compound, symmetry, system, method, remark, result, experimental value
tetradymite-type Bi2Te2Se, -, -, r2SCAN+D4, -, V/N 33.4 Å^3/atom, -
Fe3Sb, "Pm-3m, No. 221", -, DFT-r2SCAN, -, energy relative to the most stable decomposition products 99 meV per atom, -
RbTaBr6, "R-3, No. 148", -, r2SCAN+rVV10, -, density ρ 4.89 g cm⁻³; E_coh per atom 3.58 eV atom⁻¹, -
pyrochlore Cd2Ta2O7, -, -, DFT-HSE06, -, theoretical bandgap energy 3.66 eV, band gap = 3.35 eV
YSF, "R-3m, No. 166", -, DFT-PBE, -, shear modulus G 34 GPa; Young's modulus 88 GPa, -
Cu4FeS10, "C2/m, No. 12", -, DFT-PBE, -, V/N 16.2 Å^3/atom, -
c-BP, -, -, r2SCAN+SOC, -, CBM effective mass 0.30 m0, "electron mass = 0.67 m_e (zincblende, 300 K)"
LiO, "Fm-3m, No. 225", (100) facet, DFT-PBE, -, work function Φ 6.50 eV, -
β-BaZr(PO4)2, -, -, r2SCAN+rVV10, -, density ρ 3.89 g cm⁻³; energy relative to the most stable decomposition products 9 meV per atom; E_coh per atom 6.28 eV atom⁻¹, -
ordered In0.5Ga0.5N, "P-4m2, No. 115", -, DFT-PBE, -, theoretical smallest direct gap 0.351 eV, "In0.5Ga0.5N (alloy, wurtzite, P63mc): band gap = 1.75 eV (film, 295 K, optical absorption)"
NaCrTcO4, "Pm, No. 6", -, r2SCAN+U, -, net magnetization 0.00 Bohr magnetons per atom, -
C15 TaV2, Fd-3m, +1.5% uniaxial strain along [001], PET-MAD-S 1.6 (machine-learned potential), -, V/N 15.0 Å^3/atom, unstrained TaV2 (Fd-3m): volume = 15.29 Å³/atom (diffraction)
ordered Ta0.5Nb0.5N, "P-6, No. 174", biaxially strained by -1.6% in the (0001) plane, DFT-PBEsol, -, a 5.107 angstrom; lattice parameter c 5.838 angstrom; density ρ 11.40 g cm⁻³; nearest-neighbor distance averaged over all atoms 2.056 angstrom; shortest Ta nearest-neighbour distance 2.012 angstrom; maximum distance from Ta to its first-shell neighbors 2.138 angstrom, -
RhIrBiSb, "P3m1, No. 156", -, DFT-PBEsol, -, V/N 20.0 Å^3/atom, -
perovskite CaNbO3, -, -, DFT-r2SCAN, -, V/N 12.2 Å^3/atom, -
Sc2Hf2ZrPt5, "Cmcm, No. 63", -, DFT-r2SCAN, -, energy relative to the most stable decomposition products 17 meV per atom; DOS(E_F) 0.60 per eV per atom, -
Na3MnCrS5, "C2/m, No. 12", -, DFT-PBE, -, site magnetic moment (max.) 2.83 μ_B; energy change from FM to the most stable non-FM ordering -3 meV per magnetic atom, -
MgO, -, sheet, DFT-HSE06, -, theoretical smallest direct gap 4.898 eV, -
ZrNb3C4, "Pm-3m, No. 221", -, PET-OMAD-S (machine-learned potential), -, formation energy -0.72 eV atom⁻¹, -
SrMgO2, "P4/mmm, No. 123", -, DFT-PBE, -, V/N 14.5 Å^3/atom, -
Li5Cd2O4, "P2/c, No. 13", -, DFT-HSE06, -, theoretical minimum vertical gap between the valence and conduction bands 1.98 eV; density ρ 4.37 g cm⁻³; energy relative to the most stable decomposition products 33 meV per atom, -
CsNaZrF6, "Cmc21, No. 36", -, DFT-r2SCAN, -, density ρ 3.50 g cm⁻³; E_coh per atom 5.07 eV atom⁻¹, -
GdScAu2, "Fm-3m, No. 225", -, DFT-r2SCAN, -, site magnetic moment (max.) 7.12 μ_B; μ_0M 0.00 T; magnitude of the spin polarisation of the Fermi-level density of states 0.0 %; energy change from FM to the most stable non-FM ordering -21 meV per magnetic atom, -
Sr2NbMoO6, "P21/c, No. 14", -, DFT-r2SCAN, -, density ρ 5.91 g cm⁻³; energy relative to the most stable decomposition products 15 meV per atom; E_coh per atom 6.17 eV atom⁻¹; DOS(E_F) 0.13 per eV per atom, -
BiGeSbO6, "P312, No. 149", -, DFT-r2SCAN, -, static ε_r 24.6, -
Zr2Ga, "I4/mcm, No. 140", -, DFT (LDA), -, electronic DOS in a window of about ±0.2 eV centered on the Fermi energy 0.887 states/eV per atom, -
InSb2O6, P-31m, -, r2SCAN with the coupling to phonons, -, r2SCAN Sommerfeld coefficient 7.33 mJ/(mol K²), -
ordered W0.5Mo0.5Te2, "Cm, No. 8", "two-dimensional crystal, 1 monolayer", r2SCAN+D3(BJ), -, energy of cleavage 0.43 J/m^2, -
K2MgC4, "P42/nnm, No. 134", -, DFT-r2SCAN, -, density ρ 1.63 g cm⁻³; E_coh per atom 4.65 eV atom⁻¹, -
In5GaTe3Se3, "Cm, No. 8", "two-dimensional crystal, 2 ML", PBE+D3(BJ), -, energy of cleavage 0.31 J/m^2, -
BaCrO3, "P4/mbm, No. 127", -, r2SCAN+U, -, formation energy -2.54 eV atom⁻¹, -
CuC2N2S2, P-1, "neutral Cu vacancy, 28-atom cell, from the pure elements", r2SCAN+D3(BJ), doubtful: it includes the strain energy of another functional's geometry, energy of formation 2.49 eV, -